Calculated properties

Crystal  Symmetry  Theory  Result  experimental value
SrYbCN2Cl2  Cm, no. 8  HSE06  calculated minimum vertical gap between the valence and conduction bands 3.03 eV; calculated electronic band gap E_g with SOC included 2.36 eV; calculated smallest direct gap including spin–orbit coupling (SOC) 2.41 eV  -
RhCoZr2As2  Pm, no. 6  HSE06  calculated minimum vertical gap between the valence and conduction bands 1.57 eV; calculated electronic band gap E_g with SOC included 1.39 eV  -
β-sodium metavanadate  -  HSE06  calculated minimum vertical gap between the valence and conduction bands 4.70 eV  NaVO3 (C2/c): band gap 3.1 eV (powder, 295 K, diffuse reflectance)
ordered Hg0.5Zn0.5Se  I-42d, no. 122  HSE06+D3  calculated minimum vertical gap between the valence and conduction bands 1.07 eV; calculated electronic band gap E_g with SOC included 0.95 eV; density 7.06 g/cm³; ΔE vs. competing phases 5 meV atom⁻¹  -
KBrF  I4/mmm, no. 139  HSE06  calculated minimum vertical gap between the valence and conduction bands 3.37 eV; calculated electronic band gap E_g with SOC included 3.18 eV  -
WNi2ZnO6  R3, no. 146  HSE06  calculated minimum vertical gap between the valence and conduction bands 3.81 eV; calculated electronic band gap E_g with SOC included 3.65 eV  -
Na3B3O8H4  Cc, no. 9  HSE06  calculated minimum vertical gap between the valence and conduction bands 6.71 eV; calculated electronic band gap E_g with SOC included 6.67 eV  -
CsK2LaBr6  R3  HSE06  calculated minimum vertical gap between the valence and conduction bands 5.86 eV; calculated electronic band gap E_g with SOC included 5.71 eV; calculated smallest direct gap including spin–orbit coupling (SOC) 5.73 eV  -
BaYCr2O8  C2  HSE06  calculated minimum vertical gap between the valence and conduction bands 1.79 eV  -
CoCaF4  I4/mcm, no. 140  HSE06  calculated minimum vertical gap between the valence and conduction bands 5.34 eV  -
HfVP3O12  R3c, no. 161  HSE06  calculated minimum vertical gap between the valence and conduction bands 2.63 eV; calculated electronic band gap E_g with SOC included 2.62 eV; calculated smallest direct gap including spin–orbit coupling (SOC) 2.63 eV  -
Ca2PtO4  Pbam  HSE06  calculated minimum vertical gap between the valence and conduction bands 3.16 eV; calculated electronic band gap E_g with SOC included 2.86 eV; calculated smallest direct gap including spin–orbit coupling (SOC) 3.18 eV  -
β-ferric molybdate  -  r2SCAN+U  calculated minimum vertical gap between the valence and conduction bands 2.95 eV; calculated electronic band gap E_g with SOC included 2.94 eV  -
LaSb3Se6  P2_1/m, no. 11  HSE06  calculated minimum vertical gap between the valence and conduction bands 1.28 eV; calculated electronic band gap E_g with SOC included 1.09 eV; calculated smallest direct gap including spin–orbit coupling (SOC) 1.21 eV  -
ordered Cs0.25Rb0.25Na0.5I  P2/m, no. 10  HSE06  calculated minimum vertical gap between the valence and conduction bands 4.65 eV; calculated electronic band gap E_g with SOC included 4.31 eV; calculated smallest direct gap including spin–orbit coupling (SOC) 4.31 eV  -
VCdNaO4  Cmcm, no. 63  GW (G0W0@r2SCAN)  calculated minimum vertical gap between the valence and conduction bands 5.41 eV; Z factor at the valence band edge 0.75; renormalisation factor Z at the conduction-band minimum 0.76; calculated electronic band gap E_g with SOC included 5.41 eV; calculated smallest direct gap including spin–orbit coupling (SOC) 5.41 eV  -
ordered Bi2Te1.5Se1.5  Cm, no. 8  HSE06  calculated minimum vertical gap between the valence and conduction bands 0.66 eV; calculated electronic band gap E_g with SOC included 0.20 eV; calculated smallest direct gap including spin–orbit coupling (SOC) 0.21 eV  -
CuBi2AgO2S2  P-4m2, no. 115  HSE06  calculated minimum vertical gap between the valence and conduction bands 1.66 eV; calculated electronic band gap E_g with SOC included 1.07 eV; calculated smallest direct gap including spin–orbit coupling (SOC) 1.32 eV  -
HfTh2O6  P2_1/c, no. 14  HSE06  calculated minimum vertical gap between the valence and conduction bands 6.23 eV  -
CrBiF6  R-3, no. 148  GW (G0W0@r2SCAN)  calculated minimum vertical gap between the valence and conduction bands 5.62 eV; absolute energy difference between the majority- and minority-spin VBMs 1.83 eV; CBM splitting between the two spin channels 1.17 eV; Z factor at the valence band edge 0.74; renormalisation factor Z at the conduction-band minimum 0.76  -
Ba2KP5  Cmc2_1, no. 36  r2SCAN+rVV10  calculated minimum vertical gap between the valence and conduction bands 0.97 eV  -
PbMnP2O8  C2/m, no. 12  HSE06  calculated minimum vertical gap between the valence and conduction bands 3.22 eV; calculated electronic band gap E_g with SOC included 3.21 eV  -
RhSrF6  Fm-3m, no. 225  HSE06  calculated minimum vertical gap between the valence and conduction bands 2.34 eV  -
tetragonal thallium monoselenide  -  HSE06  calculated minimum vertical gap between the valence and conduction bands 1.07 eV; calculated electronic band gap E_g with SOC included 0.44 eV; calculated smallest direct gap including spin–orbit coupling (SOC) 0.90 eV  smallest direct gap 0.99 eV (in the basal plane, polarised optical measurement), band gap 0.74 eV (298 K)
Rb3Y3ThTe8  R-3m  r2SCAN+rVV10  calculated minimum vertical gap between the valence and conduction bands 1.62 eV; calculated electronic band gap E_g with SOC included 1.34 eV  -
Mg3Si2O9H4  P31m, no. 157  HSE06  calculated minimum vertical gap between the valence and conduction bands 6.28 eV; calculated electronic band gap E_g with SOC included 6.27 eV  -
PdCdCs2Cl6  I4/mmm, no. 139  HSE06  calculated minimum vertical gap between the valence and conduction bands 2.26 eV; calculated electronic band gap E_g with SOC included 1.82 eV  -
CoCa2SbO6  P2_1/m, no. 11  HSE06  calculated minimum vertical gap between the valence and conduction bands 3.09 eV; calculated electronic band gap E_g with SOC included 3.08 eV  -
CdLiRbTe2  I-4m2, no. 119  HSE06  calculated minimum vertical gap between the valence and conduction bands 2.28 eV; calculated electronic band gap E_g with SOC included 2.05 eV; calculated smallest direct gap including spin–orbit coupling (SOC) 2.05 eV  -
CaSr2P2  Cmc2_1, no. 36  HSE06  calculated minimum vertical gap between the valence and conduction bands 2.10 eV  -
NaVH2P2O8  C2/c, no. 15  HSE06  calculated minimum vertical gap between the valence and conduction bands 3.37 eV  -
SrB2C2  I4/mcm  GW (G0W0@r2SCAN)  calculated minimum vertical gap between the valence and conduction bands 1.46 eV; Z factor at the valence band edge 0.74; renormalisation factor Z at the conduction-band minimum 0.76; calculated electronic band gap E_g with SOC included 0.91 eV; calculated smallest direct gap including spin–orbit coupling (SOC) 1.46 eV  -